Calculated properties

According to HSE06 hybrid DFT, Sc2ZrF11 (Ibam, orthorhombic) has a theoretical energy band gap of 2.77 eV.

At the r2SCAN meta-GGA level, CaAs2P (P-1, triclinic) shows a theoretical energy band gap of 0.00 eV.

According to r2SCAN+U+rVV10, Sn2MoF8 (P-1, triclinic) has a theoretical energy band gap of 1.83 eV.

At the r2SCANh level, NaAsS2 (R-3m, rhombohedral) shows a theoretical energy band gap of 1.83 eV. Experiment gives NaAsS2 (P21/c) a band gap of 2.23 eV.

According to DFT-LDA, WMoGeSi3 (P4mm, tetragonal) has a theoretical energy band gap of 0.00 eV.

According to HSE06 hybrid DFT, K2LiAl3F12 (R-3m, rhombohedral) has a theoretical energy band gap of 8.97 eV.

At the PBEsol+D3(BJ) level, Cu2MgCl4 (Aem2, orthorhombic) shows a theoretical energy band gap of 1.18 eV.

At the HSE06 hybrid DFT level, La2CuScTe5 (Cmc21, orthorhombic) shows a theoretical energy band gap of 0.67 eV.

At the GW (G0W0 from HSE06) level, AgCuAl2Se4 (I-42m, tetragonal) shows a theoretical energy band gap of 1.97 eV.

At the HSE06 hybrid DFT level, SrPd2GeP (I4mm) shows a theoretical energy band gap of 0.00 eV.

At the HSE06 hybrid DFT level, Cs2PbCl2F2 (I4/mmm, tetragonal) shows a theoretical energy band gap of 4.36 eV.

According to HSE06 hybrid DFT, FrRbS2 (Imm2, orthorhombic) has a theoretical energy band gap of 2.54 eV.